Simulation summary

Crystal	Space group	System	Functional	Remark	Result	lab value
C<sub>8</sub>La	P6/mmm	-	optB86b-vdW	-	computed E<sub>g</sub> 0.00 eV	-
GaN channel with an a-Al<sub>0.6</sub>Er<sub>0.4</sub>O<sub>1.5</sub> dielectric	-	-	r²SCAN with hybrid band edges	a learned potential made the glass; 4f levels left out	ΔE<sub>v</sub> (barrier for holes from GaN into Al<sub>0.6</sub>Er<sub>0.4</sub>O<sub>1.5</sub>) 1.528 eV	-
monoclinic zirconia	-	pair made of Ga on the Zr site and Ca on the Zr site (Ga<sub>Zr</sub>–Ca<sub>Zr</sub>)	r2SCAN	a level of Ca_Zr–Ga_Zr may be missing	metastable (2-/3-) charge transition level above the VBM 0.96 eV	-
F<sub>6</sub>MnPb	R-3m	-	RS-DDH	-	computed E<sub>g</sub> 5.37 eV	-
HfSiV	Pnma	-	r2SCAN	-	density of states at the Fermi level 0.58 per eV per atom	-
zirconium trisulfide (ZrS<sub>3</sub>)	Cmcm	ε = +1.5% along [001], all other strain components zero	r²SCAN+D3(BJ)	-	harmonic mean of the directional hole effective masses 2.018 m₀; E(ε) − E(0) 2.132 meV per atom; σ<sub>uniaxial</sub> (tensile > 0) 2.234 GPa	unstrained ZrS3 (P21/m): hole mass 0.49 m_e (along a, nano-ARPES)
CrO<sub>6</sub>Pd<sub>3</sub>	Cmmm	-	r2SCAN	-	crystallographic density D<sub>x</sub> 7.04 g/cm3	-
antimony selenide (Sb<sub>2</sub>Se<sub>3</sub>)	P2<sub>1</sub>/c	absolute temperature 300 K	r²SCAN+rVV10	-	median phonon group velocity (heat-carrying modes, κ<sub>max</sub> direction) 1.4 km s⁻¹; median phonon lifetime (heat-carrying modes, κ<sub>max</sub> direction) 15 ps	-
C<sub>12</sub>H<sub>18</sub>BBrN<sub>3</sub>P	P-1	-	r²SCAN+rVV10	-	elastic stiffness C45 -0.2 GPa; elastic stiffness C46 1.9 GPa; elastic stiffness C56 -0.5 GPa	-
Cu3NiS4	I-42m	-	r²SCAN with spin–orbit coupling	-	spin magnetization 0.13 T	-
Be<sub>2</sub>GeO<sub>4</sub>	P2<sub>1</sub>/c	-	r2SCAN	-	fraction of the positive contribution to thermal expansion canceled by modes with negative Grüneisen parameters at 300 K (r2SCAN) 1 %; mean linear thermal expansion coefficient at 300 K within the full quasi-harmonic approximation (r2SCAN) 4.5 10⁻⁶/K	-
BiCaO<sub>5</sub>V	Pbca	-	r2SCAN	-	static dielectric constant ε<sub>0</sub> 14.2	-